TiPtCu2 [P2_1/m] by r2SCAN => bulk modulus 174 GPa
double perovskite La2MgHfO6 by r2SCAN => elastic constant (C11) 279 GPa, elastic constant (C12) 103 GPa, elastic constant (C13) 107 GPa, elastic constant (C22) 230 GPa, elastic constant (C23) 97.9 GPa, elastic constant (C33) 239 GPa
HfTi2Pd4Sb4 [I-42m] by HSE06 => theoretical least direct gap 1.42 eV, theoretical band gap with spin-orbit coupling 0.93 eV, theoretical least direct gap with spin-orbit coupling 1.36 eV
double perovskite barium manganese tungstate by r2SCAN+U => energy above hull 0.0 meV/atom, density 7.28 g/cm³
K2TiAt6 [Fm-3m] by r2SCAN shifted to the HSE06 gap + SOC => refractive index at long wavelengths 2.84, electronic permittivity 8.05, refractive index at 589 nm 2.13, onset of direct absorption at 1 per μm 1.17 eV, theoretical onset above band gap 0.05 eV, onset of direct absorption at 10 per μm 1.30 eV
Cd2OS [I-42d] by r2SCAN + SOC (remark: The undoped crystal's own electrons and holes change the coefficient by 10 μV/K or more up to 10¹⁸ per cm³ at 600 K and up to 10¹⁹ at 900 K, and the second set's often at heavier doping and lower temperature too. Those values, of which some even have their sign reversed, hang on the gap, and on giving electrons and holes the same relaxation time. r2SCAN usually makes a gap too narrow. HSE06 gives these bands a gap of 1.33 eV) => undoped Seebeck coefficient with scattering by density of states (600 K) -515 μV/K, undoped Seebeck coefficient with scattering by density of states (900 K) -323 μV/K
La2Rh3Au [R-3m] by MACE-MPA-0 (machine-learned potential) => lowest optical phonon at the zone centre (negative if imaginary) 48.56 cm⁻¹
Sr2Pt2Ga3Sn [Cm] by r2SCAN => volume 22.4 Å³/atom
V5RuGa2 [P-4m2] by r2SCAN => field gradient Vzz (Ru) 10.3 ×10²¹ V/m², field gradient's asymmetry (Ru) 0.00, quadrupole coupling size (Ru) 114 MHz, highest NQR line (Ru) 34.2 MHz, field gradient Vzz (Ga) -1.58 ×10²¹ V/m², field gradient's asymmetry (Ga) 0.17
Y6AgSi2S14 [P1] by r2SCAN => electron density of states mass 6.5 m_e, effective density of conduction states at 300 K 4.1e+20 per cm³, distance to the next conduction band of its spin 1.70 eV, hole mass 3.8 m_e, hole density of states mass 4.5 m_e, effective density of valence states at 300 K 2.4e+20 per cm³
K2AgAs3Se6 [P21/c], interstitial H, in the growth that favours it most by r2SCAN+rVV10 with HSE06 band edges => formation energy with Fermi level at valence band top (charge +1) 0.55 eV, formation energy with Fermi level at valence band top (charge 0) 1.97 eV, formation energy with Fermi level at valence band top (charge -1) 2.35 eV
In2AlAsSb2 [F222], +3% [001] uniaxial strain by PBEsol => volume 24.4 Å³/atom
Al5Si [P-62m] by r2SCAN => interband ε2 (0.5 eV) 179, interband ε2 (0.75 eV) 146, interband ε2 (1 eV) 104, interband ε2 (1.25 eV) 60, interband ε2 (1.5 eV) 38, interband ε2 (2 eV) 19
CsBa2SnS4Cl [P2_1/c], r2SCAN+rVV10 optimized structure by LC-ωPBE => theoretical least direct gap 8.86 eV
RaGdMn2O5 [P4/mmm] by HSE06 => theoretical band gap 0.00 eV
L12 MnNi3 [Pm-3m], neutral Ni vacancy defect, in the nickel-rich limit by r2SCAN => unrelaxed formation energy 2.13 eV, change of net moment -0.2 μB
La2SiO4(CN2) [P2_1/c], for T = 300 K by r2SCAN => median free path (heat carriers) 7.3 nm, median speed (heat carriers) 2.4 km/s, median lifetime (heat carriers) 2.6 ps
La2CoSnO6 [C2/m] by r2SCAN+U => elastic constant (C44) 51.5 GPa, elastic constant (C55) 61.9 GPa, elastic constant (C66) 41.7 GPa, elastic constant (C15) -28.3 GPa, elastic constant (C25) -9.1 GPa, elastic constant (C35) -25.6 GPa
Fe2OsBr8 [C2/m] by r2SCAN+U+rVV10 shifted to the HSE06 gap => refractive index at long wavelengths 2.29, electronic permittivity 5.27, refractive index at 589 nm 2.63, birefringence at long wavelengths 0.407, birefringence at 589 nm 0.553, onset of direct absorption at 1 per μm 1.49 eV
Sc6Zr2Ag [P-62m] by r2SCAN => elastic constant (C11) 114 GPa, elastic constant (C12) 48.1 GPa, elastic constant (C13) 41.0 GPa, elastic constant (C33) 123 GPa, elastic constant (C44) 36.2 GPa
CuMn2V3(PO4)6 [P1] by r2SCAN+U shifted to the HSE06 gap => theoretical onset above band gap 0.01 eV, onset of direct absorption at 10 per μm 2.74 eV, direct absorption at 589 nm 0.00 per μm, efficiency of an ideal solar cell 0.5 μm thick by direct absorption 9.5 %
K2PbIn2O6 [C2/m] by HSE06 => theoretical band gap 3.12 eV
Rb3CuO3 [P-1] by r2SCAN => hole mass (at 4° from [1−10]) 4.3 m_e, hole mass (at 24° from [11−1]) 9.8 m_e, hole mass (at 3° from [111]) 22 m_e
(10-14)-oriented rhombohedral perovskite BiAlO3 surface by r2SCAN => surface energy 1.20 J/m2
primitive-mixed CuAu CZTS by r2SCAN => mean phonon frequency 198 cm-1, Debye temperature of the mean phonon frequency 379 K, widest phonon gap 69 cm-1, zero point energy 36.8 meV/atom, isochoric specific heat at 298 K 0.414 J/(g K); vs experiment: Cu2ZnSnS4 (I-4): Debye temperature = 302 K (single crystal, calorimetric, heat capacity below 7 K)
Mn2Fe2PdNi [P2/m] by MACE-MPA-0 (machine-learned potential) => volume 12.5 Å³/atom
Tl2PbTcBr8 [P2/m] by r2SCAN+rVV10 shifted to the HSE06 gap => refractive index at long wavelengths 2.32, electronic permittivity 5.38, refractive index at 589 nm 2.87, birefringence at long wavelengths 0.267, birefringence at 589 nm 0.639, onset of direct absorption at 1 per μm 1.85 eV
Sc6PtS2 [P-62m] by SCAN+rVV10 => density of states within about 0.2 eV of the Fermi level 1.066 states/eV per atom
ZrSi2O6 [C2/c], ion: Li, by: interstitial, directions: 1 by HSE06 (on a learned potential's structures, which DFT didn't relax again where its forces were small, with any size correction from that potential's own relaxations, and in HSE06's lattice) => migration barrier for interstitial Li along the easiest path, by HSE06 0.782 eV
Nb3VMn4 [P4/mmm] by r2SCAN => resistivity times mean free path along worst axis 18.5 ×10⁻¹⁶ Ω m², spin polarisation of current -3 %
RbNpSn2Br8 [P2/m] by r2SCAN+rVV10 => energy above hull 97 meV/atom, cohesive energy 3.37 eV/atom, density 4.52 g/cm³, formation energy with spin-orbit coupling -1.300 eV/atom
(001)-oriented Pd5B surface [P2_1/c] by r2SCAN => work function 4.67 eV